Compound  Symmetry  Case  Functional  Remark  Result  lab value
Ba8P5  C2/m  -  r2SCAN+rVV10  -  computed bandgap 0.00 eV  -
Mo3FeNiN  P213  -  DFT-r2SCAN  metallic, and in good metals electrons carry most of the heat  K/μ 2.31; longitudinal speed of sound 6.75 km/s; vt 3.54 km/s; average sound velocity 3.96 km/s; Debye temperature (ΘD) 510 K; lower limit of lattice thermal conductivity 1.4 W m⁻¹ K⁻¹  -
CoCuZnAl  Cmm2  -  DFT-HSE06  -  DOS within ~0.4 eV of EF 0.225 states/eV per atom; spin polarization around the Fermi energy -12.41 %; largest atomic spin magnetic moment 1.602 Bohr magnetons  -
CdInAsS  R3m  Li on Cd's site  DD-RSH-CAM  -  ε(-/0) − Ev 0.04 eV; Ec − ε(-/0) 1.06 eV  -
C9H12N2O5  P21  -  r2SCAN+rVV10  -  E_hull 265 meV/atom; E_coh 4.70 eV per atom; crystallographic density Dx 1.57 g/cm³  -
Ir3In2Al  P4/mmm  (001) plane strained biaxially by +3.6%, remaining dimensions unchanged  r2SCAN+SOC  -  DOS within ~0.2 eV of EF 0.335 states/eV per atom; ΔE vs. the undeformed cell 51.98 meV/atom; ⟨σ∥⟩ (tension positive) 13.55 GPa  -
IrGe2  Fm-3m  (110) surface plane, 12.5 Å slab  DFT-r2SCAN  doubtful  DOS within ~0.2 eV of EF 0.339 states/eV per atom  -
HfRh  Pm-3m  -  DFT-r2SCAN  -  E_f -0.91 eV per atom  formation enthalpy = -191.6 kJ/mol (experimental value quoted from Topor and Kleppa)
CuGa3As2Se2  P-4m2  -  r2SCAN + SOC  The undoped crystal's own electrons and holes change the coefficient by 10 μV/K or more up to 10¹⁹ per cm³ at 600 K and up to 10²⁰ at 900 K, and the second set's often at heavier doping and lower temperature too. Those values, of which some even have their sign reversed, hang on the gap, and on giving electrons and holes the same relaxation time. r2SCAN usually makes a gap too narrow. HSE06 gives these bands a gap of 0.91 eV  Seebeck coefficient Sa of the undoped material at 300 K -347 μV K⁻¹; Seebeck coefficient Sa of the undoped material at 600 K -166 μV K⁻¹; Seebeck coefficient Sa of the undoped material at 900 K -130 μV K⁻¹; intrinsic Scc(300 K) -390 μV K⁻¹; intrinsic Scc(600 K) -211 μV K⁻¹; intrinsic Scc(900 K) -182 μV K⁻¹  -
low quartz (silicon dioxide)  -  pair made of an As substitutional on Si and a F substitutional on O  DFT-HSE06  -  spin magnetic moment in the +2 charge state 0 Bohr magnetons; spin magnetic moment in the 0 charge state 0 Bohr magnetons; spin magnetic moment in the -2 charge state 0 Bohr magnetons  -
MgCN2 (magnesium carbodiimide)  P63/mmc  -  DFT-r2SCAN  without LO-TO splitting  ω_max(Γ) 2286 cm^-1  -
Cs2TeO4  Pnma  (001) surface, ending in O over CsTeO, from the bulk band edges  DFT-r2SCAN  -  surface IP 7.25 eV  -
Y2Al2Sn  P4/mbm  -  DFT-r2SCAN  -  resistivity × MFP, worst axis 33.3 ×10⁻¹⁶ Ω m²  -
Hf3Si2  P4/mbm  temp. 600 K  DFT-r2SCAN  -  phonon frequency at which cumulative κ_lat reaches 50% of the total 80 cm^-1; phonon frequency at which cumulative κ_lat reaches 90% of the total 121 cm^-1  -
Sc9InAl2  P4/mmm  -  DFT-r2SCAN  -  net magnetic moment μ 0.45 μB per atom  -
In0.4O0.6 glass  -  Ge substitutional on In, mean over sites, Fermi level at the valence band's top, against Ge and tetragonal In  DFT-r2SCAN  the same calculation in HSE06 failed its lab check; a learned potential made the glass  formation energy for q = +1 -1.64 eV  -
Cu2GaAlSe2S2  C2  Mg substitutional on Al  r2SCAN with HSE06 band edges  -  ε(-/0) − Ev 0.10 eV; Ec − ε(-/0) 2.07 eV  -
Ag2HfSe3  C2/m  at 3 gigapascals  DFT-r2SCAN  -  a 19.76 angstrom; b-axis lattice constant 3.865 angstrom; unit cell dimension c 7.006 angstrom; crystallographic density Dx 7.844 g/cm³; nearest-neighbor distance averaged over all atoms 2.573 angstrom; shortest Hf–neighbor distance in the first coordination shell 2.530 angstrom  -
CaCuSi  Imm2  -  DFT-r2SCAN  -  shear elastic modulus 49.8 GPa; Young modulus 122 GPa; Poisson's coefficient ν 0.23; crystallographic density Dx 4.00 g/cm³; bulk modulus (K) 73.2 GPa; universal elastic anisotropy index 0.37  -
GeP2Se6  R3  -  HSE06 + SOC  -  Seebeck coefficient α at 600 K without doping -577 μV K⁻¹; Seebeck coefficient α at 900 K without doping -370 μV K⁻¹  -
amorphous Si61Sr16Al13Ca10 oxide  -  -  r2SCAN+rVV10  a learned potential made the glass  dens. 2.856 g/cm³; Young modulus 68.963 GPa; avg. CN of cations 4.681; average bond length d_avg 1.971 angstrom; per-atom formation energy -3.130 eV per atom  -
Lu12Mo4Fe18CoAl  P-3m1  -  DFT-r2SCAN  -  bulk modulus 108 GPa  -
ordered Ba0.5Sr0.5Te  R-3m  -  r2SCAN and r2SCAN+rVV10  -  max. polar LO freq. 157 cm^-1  -
clinopyroxene zinc metasilicate  -  (110) surface plane, O (out of SiO2) termination above SiO (out of SiO2) and O, from the bulk band edges  DFT-r2SCAN  -  E_vac − E_CBM 4.73 eV  -